Ionization potential
- strontium: 549 kJ/mol
- silicon: 787 kJ/mol
- thorium: 609 kJ/mol
- thulium: 597 kJ/mol